Nb3ScBa3O12 [R-3m, #166]
functional: DFT-HSE06
mean atomic volume: 14.0 Å³/atom

MgTiF6 (magnesium fluorotitanate) [R-3, #148]
functional: DFT-r2SCAN
mean atomic volume: 14.1 Å³/atom

NbV [Cmmm, #65]
functional: MS-B86bl
mean atomic volume: 15.7 Å³/atom

SnNiRe [P4/nmm, #129]
functional: DFT-r2SCAN
mean atomic volume: 16.6 Å³/atom

CO2 (carbon dioxide) [P42/mnm, #136], at 3 GPa
functional: optB88-vdW
mean atomic volume: 11.7 Å³/atom
observed: CO2 (Pa-3) at ambient pressure: volume = 14.82 Å³/atom (150 K, diffraction)

La2BaO4 [Fd-3m, #227]
functional: DFT-r2SCAN
mean atomic volume: 20.6 Å³/atom

SnZnCaAs2 [Cmc21, #36]
functional: DFT-r2SCAN
mean atomic volume: 24.7 Å³/atom

HfTi4N4 [I4/m]
functional: DFT-r2SCAN
mean atomic volume: 10.9 Å³/atom

Cd2Sn2As2BiSb [C2, #5]
functional: DFT-PBEsol
mean atomic volume: 31.6 Å³/atom

Al5Cu2 [R-3m, #166]
functional: DFT-r2SCAN
mean atomic volume: 14.4 Å³/atom

Dy4Na5Si4O16F [I-4, #82]
functional: DFT-r2SCAN
mean atomic volume: 12.0 Å³/atom

Au2CdSiTe4 [I-4]
functional: DFT-HSE06
mean atomic volume: 30.8 Å³/atom